{"formula": "LaY2Bi3", "sg": "Immm", "xc": "r2SCAN+rVV10", "ε1 at 633 nm": 10, "ε2 at 633 nm": 12}
{"formula": "Sr3Pd3Zn(001) surface", "sg": "Cmcm, no. 63", "case": "top layer SrPd, then Sr", "xc": "r2SCAN", "electron work function [eV]": 2.9}
{"formula": "Th2Ta6O19", "sg": "P63/mcm, no. 193", "xc": "r2SCAN", "2p orbital population per O atom (occupied states)": 4.8, "VBM-referenced center of mass of the occupied O 2p partial DOS [eV]": -2.23}
{"formula": "La3Cu", "sg": "P4/mmm, no. 123", "xc": "LDA", "average DOS within approximately ±0.2 eV of the Fermi level [states/eV per atom]": 1.488, "mean carrier speed at the Fermi energy [10⁵ m/s]": 3.006}
{"formula": "δ-AuSn", "sg": "P63/mmc", "case": "+1% uniaxial strain along [11-20], other dimensions held", "xc": "PBEsol", "average DOS within approximately ±0.2 eV of the Fermi level [states/eV per atom]": 0.323, "mean carrier speed at the Fermi energy [10⁵ m/s]": 11.37, "intraband plasma frequency ωp (isotropic average) [eV]": 7.329, "direction-averaged ρλ [10⁻¹⁶ Ω m²]": 10.95, "strain energy per atom [meV/atom]": 0.727, "tension-positive uniaxial stress [GPa]": 1.054}
{"formula": "weberite Na2NiInF7", "xc": "r2SCAN+U", "maximum integrated spin magnetization within an atomic sphere [Bohr magnetons]": 1.74, "mean spin-splitting energy over the uppermost 1 eV of the occupied bands [eV]": 0.005, "mean spin-splitting energy over the first 1 eV of the unoccupied bands [eV]": 0.019, "E(best non-AM order) − E(best AM order) [meV per magnetic atom]": 0.2}
{"formula": "BaScMg2In2", "sg": "P-3m1, no. 164", "xc": "PBEsol", "lowest optical phonon frequency at Γ (imaginary shown as negative) [cm-1]": 66.00, "ρab (phonon-limited, 300 K) [μΩ cm]": 40.71, "c-axis resistivity due to electron-phonon scattering at 300 K [μΩ cm]": 112.3, "λe-ph": 0.462, "mean free path of electrons at 300 K [nm]": 4.159}
{"formula": "CdZn3Se4", "sg": "P-4m2, no. 115", "case": "under biaxial strain of -0.75% in the (110) plane", "xc": "PBEsol+U", "theoretical smallest direct gap [eV]": 1.167, "measured": "CdZn3Se4 (alloy, F-43m): band gap 2.46 eV (film, 15 K, photoluminescence)"}